With r²SCAN+U+rVV10, we obtain for KCrO2 (R-3m) a ρ of 4.31 g/cm³ and an energy relative to competing phases of -87 meV atom⁻¹.
Calculations on LuInGa2O6 (R3) with PBE yield an effective mass of electrons of 0.25 mₑ.
Calculations on Sm5Tl3 (I4/mcm, #140) with PBE yield an E_f of -0.32 eV/atom.
Calculations on Cs2InPb4 (I422, #97) with HSE06 yield a computed smallest direct gap of 1.11 eV.
As measured, Au (Fm-3m) has a volume of 16.88 Å³/atom (293 K, diffraction). With revTPSS, we obtain for fcc Au an average volume per atom of 17.0 Å^3/atom.
With r²SCAN, we obtain for BiPo (P-3m1, #164) (remark: only rough, in a semimetal) an intermediate principal plasma energy normalized to the largest of 1.
With r²SCAN+rVV10, we obtain for U2ScSb3As2 (I4/mmm, #139) a maximum magnetic moment on an individual atom of 2.17 Bohr magnetons, a volume magnetization μ0M of 0.00 T, a magnitude of the spin polarisation P at the Fermi energy of 0.0 % and an energy advantage of parallel spin alignment over the best alternative arrangement of -85 meV per magnetic atom.
Calculations on NiRuAl2 (P4/mmm, #123) with PBE yield an elastic stiffness c13 of 115.1 GPa, an elastic stiffness c33 of 310.8 GPa, an elastic stiffness c44 of 107.1 GPa, a Poisson's ratio νH in the Hill approximation of 0.261, a vL (polycrystal) of 6.725 km s⁻¹ and a polycrystalline transverse sound velocity of 3.823 km s⁻¹.
Calculations on LiGe2O3(OH)3 (Cm, #8) with r²SCAN+rVV10 yield a ρ of 4.22 g/cm³, an energy relative to competing phases of 0 meV atom⁻¹ and a cohesive energy of the solid of 4.48 eV/atom.
With DD-RSH-CAM, we obtain for LiSmS2 (R-3m) (remark: 4f levels left out) a computed band-gap energy of 3.09 eV.
Measurements on W (Im-3m) find a shear modulus of 153 GPa (bcc), a Young's modulus of 407 GPa (bcc, 293 K), a C11 of 522.39 GPa (cubic, single crystal, 297 K) and a C12 of 198 GPa (cubic, single crystal, 293 K). With PBE, we obtain for alpha-W a DOS within ~0.2 eV of EF of 0.458 states/eV per atom, an average vF of 8.016 10⁵ m/s, an arithmetic mean of the Voigt and Reuss shear moduli of 149.2 GPa, a Hill-averaged Young's modulus of 384.9 GPa, an elastic stiffness c11 of 515.6 GPa and an elastic stiffness c12 of 200.2 GPa.
With PBEsol+DMFT at 600 K with a fixed double counting, we obtain for KNi4Te2Se2 (I4/mmm, #139) (double counting: fixed, kelvin: 600) a magnetic-ion share of the DMFT DOS at the gap edge where that share is smaller (0 if gapless or if a wide band sets the gap) of 0.0 %.
With r²SCAN, we obtain for ScTaN2 (R-3m, #166) (nonmagnetic calculation) a ρ of 9.74 g/cm³, a cohesive energy of the solid of 7.11 eV/atom and an electronic DOS g(EF) of 0.31 per eV per atom.
Calculations on MgGeN2 (R3m, #160) with PBE (remark: without LO-TO splitting) yield a highest Γ-point phonon frequency of 798 cm⁻¹.
With r²SCAN, we obtain for Mn4RhBi4 (P63/mmc, #194) a net magnetic moment μ of 1.80 μ_B/atom.
With PET-OMat-S (machine-learned potential), we obtain for AgCu4NiSn2 (R3m, #160) an average volume per atom of 15.1 Å^3/atom.
Calculations on NaBH4 (P63mc, #186) with r²SCAN yield an average volume per atom of 9.8 Å^3/atom.
Calculations on Hf2TiC3 (P-3m1, #164) with r²SCAN yield an E_f of -1.07 eV/atom.
Calculations on a sheet of PbBi2Te4 (two layers, parallel, Te over Bi) with rev-vdW-DF2 yield a bilayer E_bind per unit area of 0.280 J/m2.
With r²SCAN, we obtain for SrBiO3 (Pnma, #62) a ρ of 7.38 g/cm³, an energy relative to competing phases of 23 meV atom⁻¹, a cohesive energy of the solid of 4.49 eV/atom and an electronic DOS g(EF) of 0.19 per eV per atom.
Calculations on the LiBi2Th4Te3 (0001) surface (R-3m, #166) (alternative slab cut) with r²SCAN+rVV10 yield a surface energy per unit area of 0.41 J/m2.
In the lab, PtAs2 (Pa-3) shows a density of 10.58 g/cm³ (pyrite). Calculations on pyrite-type PtAs2 with r²SCAN+rVV10 yield a ρ of 10.66 g/cm³, an energy relative to competing phases of -352 meV atom⁻¹ and a cohesive energy of the solid of 4.68 eV/atom.
With r²SCAN+U, we obtain for double perovskite NiMnSc2O6 a ρ of 5.05 g/cm³ and an energy relative to competing phases of 22 meV atom⁻¹.
With PBEsol, we obtain for In4As3Sb under −1.2% strain an energy above the parent binary compounds of 17.6 meV atom⁻¹.
Calculations on LaAlGe (P42mc) with r²SCAN yield a spin polarization of the current (negative for minority spin) of 0.0 %.
Calculations on ZrSiO (P4/nmm, #129) with r²SCAN yield a photon-energy span of the optically clear window above the lowest-lying plasmon mode of 0.00 eV, a width of the hyperbolic energy window of 1.17 eV, a metric chroma (C*) of 7, a lightness L* of 72, a CIELAB red–green component of -6 and a CIELAB b* of 3.
With r²SCAN, we obtain for Mg2Sb (Fm-3m, #225) an average volume per atom of 27.0 Å^3/atom.
With a learned potential, Reuss's bound at 300 K, on a structure that the potential relaxed and DFT didn't, we obtain for La3Ni3Sb4 (I-43d) a bulk modulus in the Reuss approximation at 300 K computed with a machine-learned force field of 79.7 GPa.
Calculations on Ta2N3 (P-4m2, #115) with PBE yield an average volume per atom of 10.4 Å^3/atom.
Calculations on HfSnS4 (P-3m1) (at 0.5 GPa) with PBE+D3(BJ) yield a static dielectric constant ε0 of 22.3.
Calculations on HgCd2PoSe2 (Imm2) with r²SCAN yield a net magnetic moment μ of 0.00 μ_B/atom.
In experiments on BiSI (paraelectric phase I, Pnma), the density is 6.6 g/cm³. Calculations on BiSI (C2/m, #12) with rev-vdW-DF2 yield a ρ of 6.51 g/cm³.